Computed values

(121) LiAsF6·H2O surface in #74
functional: r2SCAN+rVV10
γ_surf: 0.29 J/m^2

(0001) As2 Sr1 Zr1 surface in #166, terminated by half a plane of Sr, with As beneath
functional: r2SCAN+rVV10
γ_surf: 1.40 J/m^2

Cu1 Na1 O1 in #139
functional: r2SCAN + spin-orbit coupling
remark: The holes are so heavy that they may hop rather than move in bands, which the calculation assumes
intrinsic Seebeck coefficient along the a axis at 900 K: -915 μV K⁻¹
thermopower S (undoped, c direction, 900 K): -489 μV K⁻¹

NaO3 in P21
functional: HSE
remark: doubtful: it relaxed to a cell whose proportions differ from the given one's by over 8%
frequency of the lowest Γ-point optical mode (negative values denote imaginary frequencies): -363.4 cm^-1

monoclinic ZnAs2, antimony on the zinc site (Sb_Zn) (site 2 of 2), 1/8 substitution
functional: DFT-LDA
remark: doubtful: it includes the strain energy of another functional's geometry
substitution energy E_sub: 1.70 eV

Ru5 Ti6 W1 in #71
functional: r²SCAN
mean interband ε″ (800–2500 nm): 19

Ag4 Zn1 in #87
functional: r²SCAN
theoretical energy gap: 0.00 eV

Sr2ZnGa in P21/m
functional: r²SCAN
wavelength of the reflectance dip: 480 nm
R at the reflectance dip: 42 %

As2 Ba1 Pd2 Y1 in #164
functional: r²SCAN
volume: 23.0 A^3/atom

hexagonal Al4SiC4
functional: the study of doping limits (r2SCAN, against HSE06's band edges)
n-type Fermi-level limit below E_C: 0.81 eV

V3CP in Cmcm
functional: r²SCAN
unscreened Drude plasma frequency ħω_p: 3.69 eV
minimum principal-axis bare plasma energy ħω_p,min: 2.83 eV
−ε_1/ε_2 at 633 nm: 0.11
solar absorptivity of the opaque material: 40 %
T_lum (film thickness 10 nm): 22 %
mean interband ε″ (800–2500 nm): 47

Mg1 O8 Zn7 in #8, lithium on the magnesium site (Li_Mg)
functional: r2SCAN with HSE06 band edges
remark: further charges may be stable
number of unpaired electrons in the 0 charge state: 1
number of unpaired electrons in the -1 charge state: 0.00

Ba2 O5 Rb1 Ta1 in #71
functional: GGA-PBEsol
remark: without LO-TO splitting
ω_max(Γ): 671 cm^-1

O6 Ta2 Zn1 in #12
functional: r²SCAN
volume: 12.2 A^3/atom
observed: O6 Ta2 Zn1 (Pbcn): volume = 11.32 Å³/atom (diffraction)

rock-salt EuO
functional: PBE+D3
magnetization M: 3.47 Bohr magnetons per atom
observed: saturation moment per atom = 3.5 μB (NaCl type, 0 K)

Cu1 Fe1 Pd1 Rh1 in #216
functional: r²SCAN
shear modulus G: 70.0 GPa
Young's modulus: 188 GPa
negative ratio of transverse to axial strain: 0.34
ρ_calc: 10.3 g/cm^3
B: 199 GPa
universal elastic anisotropy index: 2.7

hexagonal close-packed Sr
functional: GGA-PBEsol
single-crystal elastic constant C13: 4.29 GPa
single-crystal elastic constant C33: 27.24 GPa
single-crystal elastic constant C44: 6.42 GPa
aggregate compressional wave velocity V_P: 2.749 km/s
observed: Sr (fcc, Fm-3m): longitudinal speed of sound = 2760 m/s (298 K)

Mg2ZnS3 in Cc, (010) surface
functional: r2SCAN+rVV10
γ_surf: 0.71 J/m^2

Si2Ge3C in Imm2, +2.25% shear strain between [010] and [100]
functional: HSEsol
elastic strain energy: 1.589 meV atom⁻¹
shear stress σ_s: 1.292 GPa

Np in #62
functional: r²SCAN
ρ (I ∥ a) at 300 K: 89 micro-ohm cm
b-axis resistivity at 300 K: 76 micro-ohm cm
ρ_c(300 K): 80 micro-ohm cm
observed: resistivity = 123 μΩ cm (α, value at 300 K minus value at 4 K), resistivity = 122 μΩ cm (295 K)

alpha-SnTe, p-type transport
functional: HSE06 + spin-orbit coupling
maximum S²σ/τ at 600 K for abs(S) ≥ 100 μV/K: 88 ×10¹⁰ W/(m K² s)

H5 Pa1 Tc1 in #71
functional: r²SCAN
reflectivity at 450 nm: 48 %
reflectivity at 550 nm: 45 %
reflectivity at 633 nm: 48 %
reflectivity at 650 nm: 47 %

Fe1 La3 Sr1 in #221
functional: r2SCAN + spin-orbit coupling
m_L(Fe) with spins along the a direction: 0.035 Bohr magnetons

Cs3Pb2Br7 in I4/mmm
functional: r2SCAN+rVV10 shifted to the HSE06 gap
theoretical absorption onset energy minus bandgap: 0.00 eV
direct absorption edge (α = 10 μm⁻¹): 3.19 eV
linear absorption coefficient (direct transitions, 589 nm): 0.00 per μm
limiting efficiency of a 0.5-micrometre-thick solar cell based on the direct absorption spectrum: 10.7 %

tetragonal Bi2OS2 (001) grown on tetragonal Sr2TiO4 (001), lattice match 2
functional: r2SCAN+rVV10
work of separation: 0.455 J/m^2
shortest interfacial contact distance: 2.28 Å
interface dipole potential: 1.83 eV

As1 La2 Ni8 in #38
functional: r²SCAN
La 5d orbital occupancy per atom: 2.5
mean energy of the filled lanthanum 5d states measured from the Fermi level: -2.82 eV
La 4f orbital occupancy per atom: 0.2
mean energy of the filled lanthanum 4f states measured from the Fermi level: -1.79 eV
Ni 3d orbital occupancy per atom: 8.8
mean energy of the filled nickel 3d states measured from the Fermi level: -1.84 eV

La2 Pd1 Rh3 Sb4 in #115
functional: r²SCAN
imaginary part of the dielectric constant due to interband transitions at 0.5 eV: 60
imaginary part of the dielectric constant due to interband transitions at 0.75 eV: 31
imaginary part of the dielectric constant due to interband transitions at 1 eV: 24
imaginary part of the dielectric constant due to interband transitions at 1.25 eV: 18
imaginary part of the dielectric constant due to interband transitions at 1.5 eV: 15
imaginary part of the dielectric constant due to interband transitions at 2 eV: 11

chalcopyrite CuInTe2
functional: r2SCAN+rVV10
bulk elastic modulus: 52 GPa
observed: bulk modulus = 45 GPa (at room temperature)

Mg2 Pd2 Pt1 Sc5 in #127
functional: r²SCAN
EFG tensor eigenvalue V_zz for Mg: -0.59 ×10²¹ V/m²
η_Q(Mg): 0.56
magnitude of e²qQ/h at the Mg site: 2.84 MHz
maximum magnesium nuclear quadrupole resonance (NQR) frequency: 0.808 MHz
EFG tensor eigenvalue V_zz for Pd: 8.37 ×10²¹ V/m²
η_Q(Pd): 0.98

Ca1 O7 S2 in #2, free carriers (electrons)
functional: r2SCAN + spin-orbit coupling
thermopower S with 1e+18 carriers/cm³ at 600 K: -533 μV K⁻¹
thermopower S with 1e+19 carriers/cm³ at 600 K: -336 μV K⁻¹
thermopower S with 1e+20 carriers/cm³ at 600 K: -155 μV K⁻¹

Sr2SnTe2S2 in P21/m
functional: r2SCAN + spin-orbit coupling
remark: The undoped crystal's own electrons and holes change the coefficient by 10 μV/K or more up to 10¹⁸ per cm³ at 600 K and up to 10¹⁹ at 900 K, and the second set's often at heavier doping and lower temperature too. Those values, of which some even have their sign reversed, hang on the gap, and on giving electrons and holes the same relaxation time. r2SCAN usually makes a gap too narrow. HSE06 gives these bands a gap of 0.87 eV
intrinsic carrier concentration n_i at T = 300 K: 4.1e+14 cm^-3
intrinsic carrier concentration n_i at T = 600 K: 2.1e+17 cm^-3
intrinsic carrier concentration n_i at T = 900 K: 2.4e+18 cm^-3

Cl8 Cu2 Os1 Rb1 in #2
functional: r2SCAN+rVV10
volume: 25.0 A^3/atom